First-principles data

Bi1 Ga1 O3 (R-3, #148) by r2SCAN+rVV10 → average Bader volume per Bi atom 23.8 Å3, average Bader volume per Ga atom 6.8 Å3, average Bader volume per O atom 13.9 Å3
Ca5 In1 Pd2 (I4/mcm, #140) by r²SCAN → K_0 38 GPa
Ca1 Pd3 Pt6 Sr2 (R-3m, #166) by r²SCAN → shear modulus G 56.2 GPa, modulus of elasticity 149 GPa, Poisson's ratio 0.32, mass per unit volume 12.4 g/cm3, K 140 GPa, universal elastic anisotropy index 0.18
Fe1 La3 Sb1 (Pm-3m, #221) by r2SCAN+rVV10 → K_0 59 GPa
Al1 Co2 Sb1 Ta2 (I-42d, #122) by r²SCAN → energy offset between the first and second valence bands 0.00 eV
calcium ferrite-type SrSc2O4, temperature: 300 K by r²SCAN → median mean free path (MFP) of heat-conducting phonons 26 nm, κ-weighted median phonon speed 3.8 km/s, κ-weighted median phonon relaxation time 7.4 ps
NaLiPdO2 (Imm2) by r²SCAN → m_e* along a 0.67 mₑ, effective mass of electrons along the crystallographic c axis 1.2 mₑ, effective electron mass in the b direction 4.0 mₑ
Cd1 O6 Pd1 Sr3 (R-3c, #167) by r2SCAN shifted to the HSE06 gap → long-wavelength limit of the optical refractive index n_∞ 2.13, high-frequency dielectric constant 4.54, refractive index n (λ = 589 nm) 2.21, birefringence Δn at long wavelengths 0.085, birefringence Δn at 589 nm 0.096, Abbe coefficient 18
Mg1 S2 Zn1 (Pna21, #33) by r²SCAN → vibrational Helmholtz energy A_vib at 50 K 42 meV per atom, vibrational Helmholtz energy A_vib at 100 K 40 meV per atom, vibrational Helmholtz energy A_vib at 200 K 25 meV per atom, vibrational Helmholtz energy A_vib at 298 K 2 meV per atom, vibrational Helmholtz energy A_vib at 600 K -112 meV per atom, vibrational Helmholtz energy A_vib at 1000 K -322 meV per atom
C40H26Br2 (C2, #5) by r2SCAN+rVV10 → elastic constant C46 1.4 GPa
half-Heusler ScPdSb, Sb vacancy, under the most favorable growth conditions for the defect by r2SCAN with HSE06 band edges (remark: further charges may be stable) → formation energy (E_F = E_g/2) 3.02 eV
C18H20Cu2I2N2O4S2 (P-1), (10-1) surface, ending in OH (out of O2H) over O (out of O2H) and H, from the bulk band edges by HSE → surface IP 5.64 eV
S1 Si2 Te3 (Cm, #8) by RPA@r2SCAN → formation enthalpy -0.24 eV atom⁻¹
BaPt2Ga4 (Immm) by r²SCAN → Drude plasma frequency in the a direction 6.5 eV, Drude plasma frequency along b 4.6 eV, plasma frequency ω_p along c 4.0 eV
Co3 Mn1 V2(10-12) slab (P-3m1, #164) by r2SCAN+rVV10 → surface energy σ 2.87 J m-2
Hg1 Mg2 Se5 Zn2 (I-4m2, #119) by r²SCAN → lattice contribution to the thermal conductivity at 300 K, maximized over direction (Boltzmann equation, r2SCAN functional) 2.91 W/mK
CmPt2(111) slab (Fd-3m, #227), half a layer of Pt termination above Cm by r²SCAN → mean tensile surface stress (τ_11 + τ_22)/2 1.9 N/m
Fm-3m Rb2S(110) on Pa-3 PtP2(110) by r2SCAN+rVV10 with HSE06 band edges → ΔE_v (Rb2S relative to PtP2) -1.70 eV, ΔE_c (Rb2S relative to PtP2) -0.50 eV
Sr2Rh3Ir (R-3m), (10-11) surface, ending in Sr over Rh2Ir by r²SCAN → E_vac − E_F 1.70 eV
Cu1 Mg1 Sr1 Zn1 (R3m, #160) by r²SCAN → phonon-induced electrical resistivity parallel to the basal plane at 300 K 10.94 μΩ-cm, phonon-induced electrical resistivity in the c direction at 300 K 25.44 μΩ-cm, electron-phonon mass enhancement parameter λ 0.361, mean free path of electrons at 300 K 10.29 nm
Ag1 Mg4 Sr5 (P4/mmm, #123) by r²SCAN (remark: metallic, and in good metals electrons carry most of the heat) → bulk/shear modulus ratio 1.88, longitudinal speed of sound 3.52 km/s, shear-wave speed c_s 1.97 km/s, average elastic wave velocity v_m 2.19 km/s, θ_D 199 K, κ_L,min 0.39 W/mK
C-type AlP3O9 (Cc) by r²SCAN → shear modulus G 65 GPa, modulus of elasticity 149 GPa
Al2 As1 In2 Sb3 (R3m, #160) by GGA-PBEsol → lowest ω_opt(Γ) (< 0 if imaginary) 30.48 cm-1, lattice thermal conductivity (κ_xx + κ_yy + κ_zz)/3 at 300 K 11.62 W/mK, lattice thermal conductivity κ_⊥ (normal to c) at 300 K 13.43 W/mK, lattice contribution to the c-axis thermal conductivity at 300 K 8.012 W/mK, average lattice thermal conductivity of the isotopically pure crystal at 300 K 11.70 W/mK
InAs0.111P0.889 (F-43m, #216), randomly substituted solid solution by r2SCAN+rVV10 → mixing energy per atom (ΔE_mix) 1.6 meV per atom, symmetric Margules parameter W 0.032 eV per shared site, mass per unit volume 4.86 g/cm3, unit-cell volume increase over the Vegard value 0.0 %
Ag2 F8 Sr1 Ti1 (P2/m, #10) by r²SCAN → average self-force constant of Ag 60 N/m, average self-force constant of Sr 96 N/m, average self-force constant of Ti 456 N/m, average self-force constant of F 106 N/m
Cd1 Cl6 Ge1 Li2 (R3, #146) by r²SCAN → DOS-weighted average of E − E_VBM over occupied Cl 3p states -2.30 eV
Ga1 Ge2 Lu3 Mg2 O12 (I41/a, #88) by a hybrid's calculation of manganese's light (HSE06 ΔSCF on r2SCAN+U's structure, scaled to measurement) → E_em(Mn²⁺) 2.2 eV
Sr2AlSi (P21/m) by r²SCAN → reflectance at a wavelength of 450 nm 42 %, reflectance at a wavelength of 550 nm 38 %, reflectance at a wavelength of 633 nm 46 %, reflectance at a wavelength of 650 nm 46 %
As3 P1 Sn4 Sr4 (Cm, #8) by r²SCAN (remark: doubtful: the cell and its end members may not have kept one structure) → SrSnAs–SrSnP mixing energy (Cmcm endmembers as reference) 3.949 meV per atom
RbSn2(PO4)3 (R-3), interstitial Sn by r2SCAN with HSE06 band edges (remark: further charges may be stable) → FWHM at 300 K of the luminescence from electron capture by a centre of charge +4 0.81 eV
Ag3 Ca1 Sr1 (Cmcm, #63) by r²SCAN → imaginary part of the interband dielectric function at 0.5 eV 49, imaginary part of the interband dielectric function at 0.75 eV 24, imaginary part of the interband dielectric function at 1 eV 22, imaginary part of the interband dielectric function at 1.25 eV 23, imaginary part of the interband dielectric function at 1.5 eV 17, imaginary part of the interband dielectric function at 2 eV 9.6
As1 Ga1 S1 Si1 (P3m1, #156) by r2SCAN+rVV10 → NN Ga–S separation 2.34 Å, NN Si–As separation 2.37 Å